{"formula": "KLaTe2", "sg": "R-3m", "case": "Zr on La's site", "xc": "r2SCAN+rVV10 with HSE06 band edges", "remark": "further charges may be stable", "ZPL (h⁺ capture at q = 0) [eV]": 1.53, "relaxation energy E_rel (hole capture, initial charge 0) [eV]": 0.25, "average phonon energy for hole capture in charge state 0 [meV]": 16, "lower limit on the Huang–Rhys factor for hole capture by a center of charge 0": 15.6, "crossing-point barrier for nonradiative multiphonon hole capture by the center in charge state 0 [eV]": 1.63, "photoluminescence peak energy for radiative recombination of a valence-band hole with the defect in charge state 0 [eV]": 1.28}
{"formula": "AsSeI", "sg": "P21/c", "xc": "r2SCAN+rVV10", "average electron effective mass [mₑ]": 0.62}
{"formula": "Cr2Pd9Pt", "sg": "P4/mmm", "xc": "r2SCAN meta-GGA", "magnetic moment per atom [μB per atom]": 0.00}
{"formula": "B1 BaTe", "xc": "PET-OMAD-S (machine-learned potential)", "compression modulus [GPa]": 30, "measured": "bulk modulus = 29.4 GPa"}